Calculated properties

Ga3Ti4W (I4/mmm); r²SCAN; interband contribution to ε2 at 0.5 eV 27; interband contribution to ε2 at 0.75 eV 37; interband contribution to ε2 at 1 eV 25; interband contribution to ε2 at 1.25 eV 23; interband contribution to ε2 at 1.5 eV 27; interband contribution to ε2 at 2 eV 28
Cs3F3H12N4 (I-43d); r²SCAN; powder SHG coefficient 0.31 pm/V; d_max for E(2ω) ∥ E(ω) 0.42 pm/V; real part of the refractive index 1.528; Miller's ratio 0.129 pm/V
Ge3Sc5 (P63/mcm); PBE0; heat of formation -0.92 eV/atom
Cu5Ru (P4/mmm); GGA-PBEsol (remark: without LO-TO splitting); maximum zone-center phonon frequency (no LO-TO splitting) 259 cm^-1
AuFePd3 (C2/c); r²SCAN; density of states at the Fermi energy including spin-orbit interaction 0.59 per eV per atom
AuSBr (P21/c); r2SCAN+rVV10 shifted to the HSE06 gap; n(589 nm) at 32° from the a axis 3.38; refractive index n along [010] at λ = 589 nm 4.29; principal index of refraction at λ = 589 nm with vibration direction 15° from c 4.96
Br2CaO (Cm); r²SCAN; calculated minimum vertical gap between the valence and conduction bands 2.74 eV
CrFe3Nb2 (P63/mmc); r²SCAN (remark: doubtful); heat of formation 0.04 eV/atom
Co2NiAl (P4/mmm), -2% uniaxial strain along [110]; mBEEF; net magnetic moment μ 0.75 Bohr magnetons per atom
In3Pt4Sc (I4/mmm); r²SCAN; electron occupation of the 3d subshell per scandium atom 1.8; DOS-weighted average of E − EF over occupied Sc 3d states -3.06 eV; electron occupation of the 5d subshell per platinum atom 9.1; DOS-weighted average of E − EF over occupied Pt 5d states -3.46 eV; electron occupation of the 5s subshell per indium atom 1.0; DOS-weighted average of E − EF over occupied In 5s states -6.99 eV
wurtzite-derived N4WZn3; r2SCAN+U, scaled to measurement; r2SCAN+U-derived photon energy of Mn(II) emission 2.20 eV
LiErO2 (I41/amd), electrons; r2SCAN + spin-orbit coupling; thermoelectric power (TEP) at 300 K with doping of 1e+18 per cubic centimetre -396 μV/K; thermoelectric power (TEP) at 300 K with doping of 1e+19 per cubic centimetre -206 μV/K; thermoelectric power (TEP) at 300 K with doping of 1e+20 per cubic centimetre -65 μV/K
β-Ga2O3 (C2/m), holes; PBEsol on HSE06 bands (remark: Along at least one direction, the mobility isn't converged; At their thermal speed the carriers would travel less than 0.5 nm between collisions, so transport in bands, which the calculation assumes, doesn't hold); effective DOS at 300 K 60 ×10¹⁹ per cm³; S (model, 1e18 cm⁻³, 300 K) 700 μV/K; PF_max (model, 300 K) 4.3 μW/(cm K²); electronic dielectric constant 3.60; static dielectric constant 11.4; high-energy cut-off of the phonon spectrum 98 meV
GdZn2 (Imma); r²SCAN; elastic tensor component C11 136 GPa; elastic tensor component C12 40.2 GPa; elastic tensor component C13 54.3 GPa; elastic tensor component C22 93.9 GPa; elastic tensor component C23 50.0 GPa; elastic tensor component C33 80.0 GPa
Pd5Zn3 (Pbam); r²SCAN; DOS at the Fermi level 0.26 per eV per atom
PdSn4 (Ccce); r2SCAN+rVV10; bulk modulus B0 70 GPa [lab value: bulk modulus = 89 GPa (powder)]